ZnSe (P3m1), +2% biaxial strain in the (0001) plane | hybrid DFT (HSE06) | computed VBM–CBM gap 2.25 eV; vs measured: unstrained ZnSe (F-43m): band gap 2.6 eV (0 K)
MgPdZn2Ga (Cmcm) | DFT (r2SCAN) | elastic modulus c11 158 GPa | elastic modulus c12 33.8 GPa | elastic modulus c13 111 GPa | elastic modulus c22 158 GPa | elastic modulus c23 72.6 GPa | elastic modulus c33 137 GPa
RbBrF6 (R-3m), +3% biaxial strain parallel to (10-10) | DFT (r2SCAN) (remark: without LO-TO splitting) | highest phonon wavenumber at q = 0 (without LO–TO splitting) 560 1/cm; vs measured: unstrained RbBrF6 (R-3): highest zone-centre phonon 564 cm⁻¹ (powder, Raman spectroscopy at room temperature)
C4H12Cu3Mo2N2O10 (P-1) | r2SCAN+U+rVV10 | dNN(H–O) 0.98 Å | dNN(N–H) 1.03 Å | dNN(H–C) 1.09 Å | dNN(Mo–O) 1.72 Å | dNN(Cu–O) 1.90 Å
Cr3GeC (Cmcm) | DFT (r2SCAN) | compression modulus 140 GPa
WCo3 (P-6m2) | r2SCAN, for the best-conducting or the mean polarisation (remark: above a zero of ε1 at 0.86 eV that is too damped to count) | ħω_p of the lowest plasmon (most conductive polarisation or polarisation average) 15.08 eV
Ca4O3F2 (C2/m) | DFT (r2SCAN) | convex hull distance ΔE_hull 75 meV atom⁻¹ | cohesive energy 5.55 eV atom⁻¹ | ρ 2.98 g/cc
LaPo2 (P4/nmm) | r2SCAN+rVV10 | cell volume per atom 34.6 Å^3/atom
cubic perovskite SrNbO3 (Pm-3m), +0.8% biaxial strain parallel to (111) | DFT (r2SCAN) | cell parameter a 4.049 Å | ρ 5.718 g/cc | ⟨dNN⟩ 2.189 Å | minimum distance from Sr to its nearest neighbors 2.848 Å | longest Sr–X distance (X = first-shell neighbor) 2.878 Å | lattice strain perpendicular to the (111) planes -0.820 %; vs measured: unstrained SrNbO3 (cubic perovskite, Pm-3m): a = 4.023 Å
Th4P3S (R-3m) | DFT (r2SCAN) | small-sphere absorption in water over the 400–700 nm range 25 μm²/μm³ | small-sphere absorption in water over the 700–1350 nm range 11 μm²/μm³
CaLaInSn (F-43m) | DFT (r2SCAN) | computed Eg (with SOC) 0.00 eV
NaLi2CeBr6 (R3) | r2SCAN+U | convex hull distance ΔE_hull 28 meV atom⁻¹ | ρ 3.79 g/cc